{"compound": "CoVAs2O6", "space_group": "P4122", "method": "r²SCAN+U", "largest atomic moment [μB]": 2.49, "magnetisation [T]": 0.00, "lead of parallel spins over the best other order [meV per magnetic atom]": -31}
{"compound": "LiRh2Zn", "space_group": "Fm-3m", "method": "DFT (r2SCAN)", "largest atomic moment [μB]": 0.17, "magnetisation [T]": 0.08, "size of the spin polarisation at Fermi level [%]": 39, "lead of parallel spins over the best other order [meV per magnetic atom]": 2}
{"compound": "tetragonal IrO2", "space_group": "P42/mnm", "system": "under 4.5 GPa pressure", "method": "PET-MAD-S 1.6 (machine-learned potential)", "volume [Å³ per atom]": 10.5, "experiment": "IrO2 (P42/mnm) at ambient pressure: volume = 10.68 Å³/atom (diffraction)"}
{"compound": "orthorhombic CsYCdSe3", "space_group": "Cmcm", "system": "gap: own, wavelength: 589, thickness: 500", "method": "r²SCAN+rVV10 with independent particles and r²SCAN+rVV10's gap, at 589 nm", "refractive index at 589 nm, if that lies below the direct gap": 2.58, "birefringence at 589 nm, if that lies below the direct gap": 0.189}
{"compound": "orthorhombic ordered Sc0.25Al0.75N", "space_group": "Pmn21", "method": "DFT (r2SCAN)", "computed band gap [eV]": 4.21}
{"compound": "orthorhombic U3Fe4Ge4(121)", "space_group": "Immm", "method": "RPBE", "adsorption energy of H by RPBE [eV]": -0.34, "adsorption energy of CO by RPBE [eV]": -1.50, "adsorption energy of H less that of CO by RPBE [eV]": 1.15}
{"compound": "rhombohedral Rb2Pt3O4", "space_group": "R-3m", "method": "hybrid DFT (HSE06)", "volume [Å³ per atom]": 19.7}
{"compound": "tetragonal Sc2Pt2Al", "space_group": "P4/mbm", "method": "DFT (r2SCAN)", "volume [Å³ per atom]": 18.2}
{"compound": "tetragonal Ca2YF7", "space_group": "I4/mmm", "method": "r²SCAN+rVV10", "net magnetic moment [μB per atom]": 0.00}
{"compound": "diamond-cubic Ge(111)", "space_group": "Fd-3m", "system": "13.1 Å thick hydrogen-passivated film", "method": "DFT-PBEsol", "surface ionization energy [eV]": 4.36}
{"compound": "monoclinic NaYIn2Br6", "space_group": "P21/c", "method": "DFT-PBE", "volume [Å³ per atom]": 34.5}
{"compound": "trigonal RbOH", "space_group": "P31", "method": "DFT (r2SCAN)", "density [g/cm³]": 3.68, "energy above competing phases [meV/atom]": 52, "cohesive energy [eV/atom]": 3.33, "experiment": "RbOH (P21/m): density = 3.203 g/cm³ (284 K)"}